Simulation summary

Within r²SCAN+rVV10, SrAg4Ga2 in I4/mmm, tetragonal is found to have a crystallographic density D_x of 8.12 g cm⁻³, an energy relative to competing phases of 108 meV atom⁻¹, a crystal binding energy relative to isolated atoms of 3.11 eV atom⁻¹ and an electronic DOS g(E_F) of 0.32 per eV per atom.

Within r2SCAN, Rb2Tl4TaNbSe8 in P-42m is found to have a m_e* of 1.36 m0.

Ti4AsSiN2 in P-6m2, hexagonal was studied in HSE06 (remark: without LO-TO splitting), where its highest phonon wavenumber at q = 0 (without LO–TO splitting) equals 580 cm-1.

A Mo self-interstitial (Mo(i)) in Mg3MoN4 in Pmn21, orthorhombic was studied in r²SCAN with HSE06 band edges (remark: further charges may be stable), where its no-phonon line energy for hole trapping by the defect in charge state +1 equals 2.57 eV, its relaxation energy E_rel (hole capture, initial charge +1) equals 0.37 eV, its average vibrational quantum for hole capture by a center of charge +1 equals 79 meV, its lower bound on the Huang–Rhys factor S for hole capture in charge state +1 equals 4.7, its classical barrier ΔE_b for non-radiative hole capture in the +1 charge state equals 3.25 eV and its emission maximum assuming radiative hole capture by a center of charge +1 equals 2.20 eV.

Within r2SCAN, RhAl3 in P63/mmc is found to have an elastic shear modulus of 68.6 GPa, an elastic modulus of 178 GPa, a Poisson's ratio of 0.30, a crystallographic density D_x of 5.03 g cm⁻³, a bulk modulus (K) of 148 GPa and a universal anisotropy index A^U of 0.80.

Lu15ScO24 in C2 (at 600 K) was studied in r2SCAN, where its median mean free path Λ of thermal energy carriers equals 66 nm, its median velocity of the phonons responsible for heat conduction equals 2.6 km s⁻¹ and its median lifetime of heat-carrying phonons equals 19 ps.

Within r²SCAN+U+rVV10, Rb3K3CrI8 in C2/m is found to have a Curie temperature of 1.5 K, a mean-field ordering temperature of 2.0 K, a Weiss temperature of 2.0 K and a magnon bandwidth of 0.51 meV.

Within r²SCAN+rVV10, InTaS4 in P21/c, monoclinic is found to have a crystallographic density D_x of 5.46 g cm⁻³, an energy relative to competing phases of 38 meV atom⁻¹ and a crystal binding energy relative to isolated atoms of 4.79 eV atom⁻¹.

WIr2Ga in P4/mmm, tetragonal was studied in PBEsol, where its compression modulus equals 290 GPa.

Within r2SCAN, ordered Ba0.2Sr0.8O in C2/m, monoclinic (temp. 300 K) is found to have a κ_L ∥ a (within one 100 nm grain) of 2.6 W m⁻¹ K⁻¹, an intragrain lattice thermal conductivity along b for a grain size of 100 nm of 3.4 W m⁻¹ K⁻¹ and a c-axis lattice thermal conductivity of a single 100 nm grain of 2.5 W m⁻¹ K⁻¹.

an AlSb(110) [F-43m]/Si2CN4(100) [Aea2] stack was studied in r²SCAN+rVV10 with HSE06 band edges, where its valence band step from the substrate to the film equals 1.75 eV and its conduction band step from the substrate to the film equals -2.47 eV.

Within r2SCAN, Mn3Fe in P4/mmm, tetragonal is found to have a compression modulus of 89 GPa.

stannite Cu2CdGeSe4 in I-42m was studied in r2SCAN, where its calculated electronic band gap equals 0.16 eV. In experiments on Cu2CdGeSe4 (I-42m), the band gap is 1.2 eV (α, stannite type).

Within r2SCAN, Y5ZrIr6 in Immm is found to have an electronic DOS at the Fermi energy of 0.37 per eV per atom.

A Li vacancy (VLi) in LiScO2 in I41/amd, tetragonal was studied in r²SCAN with HSE06 band edges, where its number of unpaired electrons in the +2 charge state equals 1, its number of unpaired electrons in the +1 charge state equals 0.00, its number of unpaired electrons in the 0 charge state equals 1 and its number of unpaired electrons in the -1 charge state equals 0.00.

CaAg2 in Imma, orthorhombic ((010) in-plane biaxial strain of +3%) was studied in r2SCAN, where its unit cell dimension a equals 4.819 Å, its b equals 7.084 Å, its unit-cell edge length c equals 8.357 Å, its crystallographic density D_x equals 5.957 g cm⁻³, its average nearest-neighbor distance equals 2.945 Å and its minimum first-shell coordination distance d_min of Ag equals 2.805 Å. Experiment gives CaAg2 (Imma) a = 4.68, b = 7.26, c = 8.14 Å (diffraction, on the paper's own axes).